Simulation summary

1. W11MoO36 in #47: r2SCAN meta-GGA gap slope with pressure 8.0 meV/GPa, calculated gap slope with log volume -1.52 eV, hydrostatic bulk modulus 191 GPa
2. Ba5CaTe6 in #12: r²SCAN+rVV10 nearest neighbours (Ca–Te) 3.31 Å, nearest neighbours (Ba–Te) 3.45 Å
3. Li2TlBiBr6 in #148: r²SCAN+rVV10 calculated least direct gap 3.16 eV, calculated band gap with spin-orbit coupling 2.10 eV
4. GaSe2 in P-1, at 300 K: r²SCAN+rVV10 lattice thermal conductivity (a) 6.9 W/(m K), lattice thermal conductivity (b) 1.0 W/(m K), lattice thermal conductivity (c) 4.3 W/(m K)
5. SrNbO3 in Imma: DFT (PBEsol) volume 12.9 Å³ per atom [measured: SrNbO3 (Pnma): volume = 13.07 Å³/atom (diffraction)]
6. LuRu4B4 in #142: r2SCAN meta-GGA plasma frequency 2.09 eV, rms Fermi velocity 1.54 ×10⁵ m/s, resistivity times mean free path 18.5 ×10⁻¹⁶ Ω m², lowest plasma frequency 1.80 eV, highest plasma frequency 2.22 eV, resistivity times mean free path along best axis 16.6 ×10⁻¹⁶ Ω m²
7. copper cadmium germanium selenide in #1: B3PW91 calculated band gap 1.05 eV [measured: Cu2CdGeSe4 (I-42m): band gap = 1.29 eV (300 K)]
8. a-Al2O3 with a MoPt overlayer: r²SCAN with HSE06 band edges (remark: a learned potential made the glass; doubtful) hole barrier 3.718 eV
9. MFM-300(V(IV)) (C16H6O10V2): HSE06 hybrid DFT sizes of the largest moments within atomic spheres (V) 0.78 μB
10. Zn4Si2O7(OH)2·H2O in #44: r2SCAN meta-GGA volume 11.5 Å³ per atom [measured: volume = 11.53 Å³/atom (diffraction)]
11. AgScP2S6 in #163, Ag vacancy, under the most favorable growth conditions for the defect: r²SCAN+rVV10 with HSE06 band edges (remark: further charges may be stable) formation energy with Fermi level at valence band top (charge 0) 0.33 eV, formation energy with Fermi level at valence band top (charge -1) 1.18 eV
12. Ti5Fe8Ge3 in #221: r2SCAN meta-GGA bulk modulus 224 GPa
13. Y3(SeO3)4F in #173: HSE06 hybrid DFT calculated least direct gap 6.23 eV, calculated band gap with spin-orbit coupling 6.18 eV
14. PbRe2O6 in R-3m: r2SCAN meta-GGA formation energy -1.63 eV per atom
15. LiAc2Pt4Si3 in P-4m2: r2SCAN meta-GGA states at Fermi level with spin-orbit coupling 0.50 per eV per atom
16. (ZrO2)0.964(Al2O3)0.036 glass: r²SCAN+rVV10 (remark: a learned potential made the glass) density 5.416 g/cm³, Young's modulus 143.756 GPa, mean coordination of the cations 6.475, mean bond length 2.117 Å, formation energy -3.640 eV/atom
17. CsAuTe3 in #15: HSE06 hybrid DFT calculated band gap 1.17 eV
18. Mg2CdZn3Te6 in #156: r2SCAN meta-GGA lattice constant a 4.445 Å, lattice constant c 21.97 Å, density 4.959 g/cm³, mean distance to the nearest neighbour 2.706 Å, shortest distance from Mg to its first shell of neighbours 2.759 Å, longest distance from Mg to its first shell of neighbours 2.791 Å
19. orthorhombic holmium chromite: HSE06 hybrid DFT electronic permittivity 4.60, refractive index 2.15, birefringence 0.037, reflectance below the gap 0.133, electronic polarisability 7.05 Å³ per formula unit
20. Ca2PdAl3 in #166: r2SCAN meta-GGA elastic constant (C11) 137 GPa, elastic constant (C12) 40.3 GPa, elastic constant (C13) 38.2 GPa, elastic constant (C33) 149 GPa, elastic constant (C44) 50.0 GPa, elastic constant (C14) 6.5 GPa
21. Sc2IrCoGa4 in Amm2, +2% biaxial strain in the (001) plane, other dimensions held: BLYP calculated band gap 0.00 eV
22. Bi3Cd5O12 in P-62m: r2SCAN meta-GGA density 8.54 g/cm³, cohesive energy 3.41 eV/atom, states at Fermi level 0.10 per eV per atom
23. NaLu(SO4)2 in #11: r2SCAN meta-GGA nearest neighbours (S–O) 1.45 Å, nearest neighbours (Lu–O) 2.22 Å, nearest neighbours (Na–O) 2.26 Å
24. monoclinic zirconia in #14, defect pair of Zr-site Al and O-site N: HSE06 hybrid DFT transition level above valence band (+3/+2) 1.71 eV, transition level below conduction band (+3/+2) 3.50 eV